First-principles data

According to MACE-MPA-0 (machine-learned potential), SrMgS₂ (Pmmn) (remark: without LO-TO splitting) has a maximum zone-center phonon frequency (no LO-TO splitting) of 368 1/cm.

According to r2SCAN with HSE06 band edges, interstitial fluorine in Mg₂(SeO₃)F₂ (Pnma) has a number of unpaired electrons per defect of charge +1 of 0.00, a number of unpaired electrons per defect of charge 0 of 1 and a number of unpaired electrons per defect of charge -1 of 0.00.

According to DFT (r2SCAN), HfNi2Pt (Cmcm) has a DOS(EF) of 0.23 per eV per atom.

According to DFT (r2SCAN), YRuRhB₂ (I-4m2) has an average QTAIM atomic volume of Y of 14.8 Å3, an average QTAIM atomic volume of Ru of 17.1 Å3, an average QTAIM atomic volume of Rh of 16.9 Å3 and an average QTAIM atomic volume of B of 11.0 Å3.

At the r2SCAN+rVV10 level, InTe (P63/mmc) shows a mass density of 5.58 g/cm³, an energy relative to competing phases of -40 meV atom⁻¹ and a cohesive energy Ec of 2.99 eV/atom. As measured, InTe (tetragonal, I4/mcm) has a density of 6.29 g/cm³.

At the DFT (r2SCAN) level, Y₂Zn₁₆Si (R3m) shows a principal component of the electric field gradient at the silicon site of -5.08 ×10²¹ V/m² and a η of the EFG at Si of 0.00.

At the DFT (r2SCAN) level, Zr2Ir5Al (Pbam) shows an ε′(633 nm) of 14 and an optical dielectric constant (imaginary part, 633 nm) of 21.

At the PBEsol+DMFT level, a neutral phosphorus-on-nickel antisite defect in Nb₄NiP (P4/mcc) (24 atoms per supercell) shows a largest lasting magnetic moment of any d shell in the paramagnetic regime of 0.109 μB and a largest instantaneous d-shell magnetic moment of 1.739 μB.

At the r2SCAN+SOC level, Ti₂CuAl₉ (P-3m1) shows a mean atomic volume of 15.3 A^3/atom.

At the r2SCAN+rVV10 level, C₂₈H₄₀B₂N₈Ni (P-1) shows a number of electrons in occupied 2p states per N atom of 3.3, a barycentre of the filled part of the N 2p band referenced to the valence band edge Ev of -5.75 eV, a number of electrons in occupied 1s states per H atom of 0.7, a barycentre of the filled part of the H 1s band referenced to the valence band edge Ev of -5.56 eV, a number of electrons in occupied 3d states per Ni atom of 8.5 and a barycentre of the filled part of the Ni 3d band referenced to the valence band edge Ev of -1.23 eV.

According to DFT (r2SCAN), cerium on the titanium site in TiO glass (atomic ratio Ti:O = 33.3:66.7) (arithmetic mean over sites) (remark: the same calculation in HSE06 failed its lab check; a learned potential made the glass) has a charge-state transition level (1+/0) referenced to the VBM of 0.35 eV and a charge-state transition level (0/1-) referenced to the VBM of 2.51 eV.

At the hybrid DFT (HSE06) level, Cs₂ZrCl₆ (Fm-3m) shows a computed lowest direct bandgap of 4.96 eV and a computed band gap including spin-orbit coupling of 4.93 eV. As measured, Cs2ZrCl6 (Fm-3m) has an optical gap of 4.77 eV (nanostructure, UV-visible absorption onset).

At the DFT (r2SCAN) level, LaMg₂Ag (Cmcm) shows a mean net atomic charge of La from Bader analysis of 1.12 e, a mean net atomic charge of Mg from Bader analysis of 0.84 e and a mean net atomic charge of Ag from Bader analysis of -2.80 e.

At the hybrid DFT (HSE06) level, the (100) surface of LaCu7O12 (Im-3) (ending in half a plane of O over 2 O and 4 Cu, from the bulk band edges) shows a CBM depth below vacuum of 5.31 eV.

At the DFT (r2SCAN) level, Ca2Rh12Si7 (P-3) shows a mean atomic volume of 14.8 A^3/atom.

At the r2SCAN+U level, MgZnNi4O8 (C2/m) shows a net spin moment of 0.00 μB per atom.